Simulation summary

At the HSE06+SOC level, electrons in BaSrMgAsP (space group Cmc21) shows a maximum S²σ/τ at 300 K of 4.7 ×10¹⁰ W/(m K² s), a maximum S²σ/τ at 600 K of 16 ×10¹⁰ W/(m K² s) and a maximum S²σ/τ at 900 K of 31 ×10¹⁰ W/(m K² s).

According to DFT-r2SCAN, YMg14Mn intermetallic (space group Amm2, orthorhombic) has a ΔH_f of 0.02 eV atom⁻¹.

According to DFT-r2SCAN, Ra2PrNbO6 (radium praseodymium niobium oxide) (space group C2/m, monoclinic) has a conduction-band density-of-states effective mass of 1.4 m0, an electron effective density of states (Nc) at 300 K of 4.2e+19 per cm³, an energy difference between the first and second conduction bands of 0.66 eV, a hole eff. mass of 3.8 m0, a valence band DOS mass of 12 m0 and an effective density of states in the valence band at 300 K of 1.1e+21 per cm³.

According to DFT-HSE06, InCrSe3 (indium chromium selenide) (space group P2_1/m, monoclinic) has a computed E_g of 0.98 eV.

According to r²SCAN+SOC, holes in the valence band of Sn2O3 (tin oxide) (space group R-3, rhombohedral) has a largest ratio of power factor to scattering time at 600 K with a thermopower of at least 100 μV/K in magnitude of 10 ×10¹⁰ W/(m K² s).

At the DFT-r2SCAN level, a (010)-oriented surface of LiZn6Mo16TcO56 (space group P1, triclinic) (remark: may be polar) shows a specific surface energy of 0.24 J/m^2.

At the r²SCAN+U level, CsGaNpBr6 (space group P312) shows a spontaneous magnetization of 0.088 T.

At the r²SCAN+U level, Ca4MnF10 (space group R-3m) shows a root-mean-square displacement of Ca along one axis at 0 K of 0.046 angstrom, a root-mean-square displacement of Mn along one axis at 0 K of 0.048 angstrom and a root-mean-square displacement of F along one axis at 0 K of 0.062 angstrom.

According to r²SCAN+U, Mg2HfVO6 (magnesium hafnium vanadium oxide) (space group P1, triclinic) has an effective density of states in the valence band at 300 K of 6.3e+20 per cm³, a spacing between the uppermost valence band and the next one of like spin of 1.63 eV and a magnitude of the VBM offset between spin channels of 1.67 eV.

At the r²SCAN+rVV10 level, ZrSnS3Se (space group P3m1, trigonal) shows a frequency of the lowest Γ-point optical mode (negative values denote imaginary frequencies) of 25.48 cm-1.

According to DFT-r2SCAN, the 119Sn Mössbauer effect in AcSnH (actinium tin hydride) (space group Cmcm, orthorhombic) has an isomeric shift of Sn referred to CaSnO3 or SnO2 of 1.98 mm/s, a quadrupolar splitting for Sn of 1.42 mm/s, a principal component of the electric field gradient at the tin site of -16.7 ×10²¹ V/m² and a quadrupole asymmetry parameter for tin of 0.44.

At the r²SCAN+U level, BaTi6O12 (barium titanium oxide) (space group C2/m, monoclinic) shows a depth of the other spin channel's band edge below the valence band maximum of 2.88 eV and an absolute difference between majority- and minority-spin CBM energies of 0.18 eV.

At the rev-vdW-DF2 level, Fe2Co3Ge (iron cobalt germanide) (space group P-3m1, trigonal) (uniaxial [0001] strain of -2%) shows a total magnetic moment per atom of 1.64 μB/atom.

At the DFT-r2SCAN level, YGeS3 (space group P21/c) shows a principal component of the electric field gradient at the yttrium site of -6.44 ×10²¹ V/m², a quadrupole asymmetry parameter for yttrium of 0.80, a principal component of the electric field gradient at the germanium site of -6.65 ×10²¹ V/m², a quadrupole asymmetry parameter for germanium of 0.32, a magnitude of C_Q(Ge) of 31.5 MHz and a frequency of the uppermost Ge NQR line of 5.21 MHz.

At the r²SCAN+rVV10 level, C12H13N3 (space group P-1, triclinic) shows a ⟨q_Bader⟩(C) of 0.27 e, a ⟨q_Bader⟩(H) of 0.06 e and a ⟨q_Bader⟩(N) of -1.32 e.

According to DFT-r2SCAN, Rb3FeS3 (space group Cmce) has an elongation of the equilibrium crystal shape of 1.52, a particle flatness (Wulff model) of 1.043, a relative area of the most exposed facet family in the Wulff construction of 35 %, a surface energy weighted by Wulff facet area fractions of 0.22 J/m^2, a ΔE_f (5 nm particle) of -1.125 eV atom⁻¹ and a sphericity of the Wulff shape of 0.85.

At the B3LYP level, CaBeSn2P4 (calcium beryllium tin phosphide) (space group I-4, tetragonal) (remark: without LO-TO splitting) shows a highest optical phonon frequency at Γ of 448 cm-1.

At the DFT-HSE06 level, BaCaGe (barium calcium germanide) (space group P4/nmm, tetragonal) shows a computed E_g of 0.46 eV.

At the DFT-r2SCAN level, Ti2Cu3 intermetallic (space group Cmcm, orthorhombic) shows an atomic volume of 13.6 Å³/atom. In the lab, Ti2Cu3 (I4/mmm) shows a volume of 13.77 Å³/atom (diffraction).

According to DFT-PBEsol, huntite-type YAl3(BO3)4 has a C33 of 258 GPa, a C44 of 69.3 GPa and a C66 of 96.0 GPa. In experiments on YAl3(BO3)4 (R32), the C33 is 270.9 GPa (295 K, ultrasonic pulse-echo) and the C44 is 74.9 GPa (295 K, ultrasonic pulse-echo).

According to DFT-r2SCAN, a (0001)-oriented surface of NiTi3S6 (nickel titanium sulfide) (space group R-3, rhombohedral) (outermost layer 3 S, subsurface Ti) has a work function Φ of 5.70 eV.

According to r²SCAN+rVV10, Rb2ZnBiH (rubidium zinc bismuth hydride) (space group P2_1/m, monoclinic) has an energy above the convex hull of 27 meV per atom, a cohesion energy of 2.01 eV atom⁻¹, a density of 4.55 g/cm³ and a formation energy E_f calculated with spin–orbit coupling (SOC) of -0.352 eV atom⁻¹.

At the DFT-r2SCAN level, TiSnSe (titanium tin selenide) (space group P4/nmm, tetragonal) shows a bulk modulus B_0 of 93 GPa.

At the DFT-r2SCAN level, Y2Co3Si (yttrium cobalt silicide) (space group R-3m, rhombohedral) shows an interband ε_2 at 3 eV of 13 and an interband ε_2 at 5 eV of 7.4.

At the DFT-r2SCAN level, CsKCa6Ge2As2 (space group P2/m) shows a computed E_g of 1.07 eV.

According to PBEsol with the coupling to phonons, Pd2CuSi4 (space group R-3m) has an electronic specific heat coefficient γ of 10.35 mJ/(mol K²).

According to r²SCAN+rVV10 shifted to the HSE06 gap, Ba2NBr (space group R-3m) has a refractive index n (λ → ∞) of 2.21, an optical permittivity ε_opt of 4.88, a refractive index n (λ = 589 nm) of 2.39, an optical birefringence (λ → ∞) of 0.006, an optical anisotropy Δn (589 nm) of 0.006 and a direct absorption edge (α = 1 μm⁻¹) of 2.41 eV.

At the r²SCAN+rVV10 level, BaCa3Pt intermetallic (space group I4mm, tetragonal) shows a bulk modulus B_0 of 21 GPa.

At the r²SCAN+rVV10 level, NH4ZrF5·H2O (space group P21/c) shows a m_h* at 22° from [101] of 22 m0 and a m_h* along b of 38 m0.

According to RPBE, a (0001)-oriented surface of BiPd2Te2 (bismuth palladium telluride) (space group P6_3/mmc, hexagonal) has an adsorption energy of atomic hydrogen at the GGA-RPBE level of 0.65 eV.

At the HSE06+SOC level, holes in the valence band of CuGa3As2Te2 (space group P-4m2, tetragonal) shows a largest ratio of power factor to scattering time at 300 K with a thermopower of at least 100 μV/K in magnitude of 5.2 ×10¹⁰ W/(m K² s) and a largest ratio of power factor to scattering time at 600 K with a thermopower of at least 100 μV/K in magnitude of 24 ×10¹⁰ W/(m K² s).

At the DFT-PBEsol level, Li substituting for Ru in B20 RuGe (space group P213) (6.25% Li) shows a computed highest occupied to lowest unoccupied eigenvalue gap of 0.000 eV.